First-principles data

According to PET-OMat-S (machine-learned potential), GaBP2 (P-4m2) has a bulk modulus of 110 GPa. When ZrMo2 (Fd-3m) is measured, the bulk modulus is 200.4 GPa (C15 Laves, polycrystal, sample with 5% Mo, corrected for porosity, ultrasonic pulse-echo). At the r2SCAN0 level, C15 ZrMo2 (Fd-3m) shows a bulk modulus of 212 GPa. At the r2SCAN meta-GGA level, MnFe3S4 (P-43m) shows a bulk modulus of 37 GPa. At the DFT-LDA level, ZrTiPt2Si2 (P-4m2) shows a bulk modulus of 181 GPa. At the r2SCAN meta-GGA level, Cs2GaAlSe4 (C2) shows a bulk modulus of 14 GPa. At the PET-OMat-S (machine-learned potential) level, MgPtPd2 (P4/mmm) shows a bulk modulus of 143 GPa. When HgTe (F-43m) is measured, the bulk modulus is 42.3 GPa (zincblende). At the r2SCAN+rVV10 level, coloradoite (HgTe) shows a bulk modulus of 43 GPa. At the r2SCAN+rVV10 level, C7H10F6O3 (P21) shows a bulk modulus of 12 GPa. At the MACE-MPA-0 (machine-learned potential) level, Ac2Cu2O5 (C2/m) shows a bulk modulus of 105 GPa. When MgSe (Fm-3m) is measured, the bulk modulus is 62.8 GPa (powder, energy-dispersive X-ray diffraction under pressure). According to r2SCAN meta-GGA, rock-salt MgSe (Fm-3m) has a bulk modulus of 66 GPa. According to r2SCAN meta-GGA, Sr6Pd2Au (P-31m) has a bulk modulus of 25 GPa. According to r2SCAN+U, MnHfSb2O8 (Cmmm) has a bulk modulus of 191 GPa. At the r2SCAN meta-GGA level, Cu2In2SnSb (R3m) shows a bulk modulus of 72 GPa. At the r2SCAN+rVV10 level, BiIn4Te3 (Pm-3m) shows a bulk modulus of 50 GPa. At the r2SCAN meta-GGA level, K2PtBr4 (P4/mmm) shows a bulk modulus of 13 GPa. According to r2SCAN meta-GGA, Cs3AsO4 (Pnma) has a bulk modulus of 31 GPa.